DFT results

* solid hydrogen peroxide (HO), under an applied pressure of 2 GPa: HSE06+D3 cell parameter a 3.910 angstrom, unit cell dimension c 7.482 angstrom, volumetric mass density 1.975 g/cm³, mean nearest-neighbour (NN) spacing 0.994 angstrom, shortest bond length from H to its first coordination sphere 0.994 angstrom, longest H–X distance (X = first-shell neighbor) 0.994 angstrom [experiment: HO (solid, P41212) at ambient pressure: density = 1.6436 g/cm³ (267 K); HO (tetragonal, P41212) at ambient pressure: a = 4.06, c = 8 Å (below -0.9 C)]
* TaIr2Cu (space group P4/mmm), Hf substituting for Ta, 1 in 8: r²SCAN cell parameter a 4.002 angstrom, unit cell dimension c 3.599 angstrom, doped-site bond distance d_avg, averaged over the 12 nearest neighbours 2.766 angstrom, per-atom volume change ΔV/V0 0.419 %
* ScMoCr4 (space group F-43m): r²SCAN cell parameter a 6.890 angstrom, volumetric mass density 7.084 g/cm³, mean nearest-neighbour (NN) spacing 2.572 angstrom
* W3CrB4 (space group P1): r²SCAN cell parameter a 3.072 angstrom, unit-cell edge length b 3.086 angstrom, unit cell dimension c 8.599 angstrom
* LiHfRhSi (space group F-43m): r²SCAN cell parameter a 6.115 angstrom, volumetric mass density 9.189 g/cm³, mean nearest-neighbour (NN) spacing 2.648 angstrom
* Cr2Ru3Rh3Zn4 (space group Pmmm): PBEsol cell parameter a 2.938 angstrom, unit-cell edge length b 5.892 angstrom, unit cell dimension c 9.023 angstrom, volumetric mass density 10.39 g/cm³, mean nearest-neighbour (NN) spacing 2.533 angstrom
* Co7Ag (space group Fmm2): PBEsol cell parameter a 5.014 angstrom, unit-cell edge length b 8.120 angstrom, unit cell dimension c 8.744 angstrom, volumetric mass density 9.709 g/cm³, mean nearest-neighbour (NN) spacing 2.445 angstrom, shortest bond length from Ag to its first coordination sphere 2.502 angstrom
* spinel CdFe2O4 (space group Fd-3m): PBE+D3 cell parameter a 8.729 angstrom [experiment: a = 8.748 Å (spinel)]
* Pb4FeSb6S14 (space group P2_1/c): HSE06+D3 (remark: D3 may have made this false) cell parameter a 3.960 angstrom, unit-cell edge length b 18.779 angstrom, unit cell dimension c 15.397 angstrom, unit-cell angle β 91.50 °
* La3Se4 (space group I-43d): PBE0 cell parameter a 9.063 angstrom [experiment: a = 9.048 Å (Th3P4 type)]
* PbFeO(BO3) (space group Pnma): r2SCAN+D4 cell parameter a 6.912 angstrom, unit-cell edge length b 5.961 angstrom, unit cell dimension c 8.447 angstrom [experiment: a = 6.984, b = 5.974, c = 8.345 Å (diffraction, on the paper's own axes)]
* Sc8Fe3RuPd4 (space group I4/mmm), +0.5% uniaxial deformation along [001]: r²SCAN cell parameter a 6.421 angstrom, unit cell dimension c 12.86 angstrom, volumetric mass density 6.601 g/cm³, mean nearest-neighbour (NN) spacing 2.742 angstrom, shortest bond length from Pd to its first coordination sphere 2.834 angstrom, longest Pd–X distance (X = first-shell neighbor) 3.221 angstrom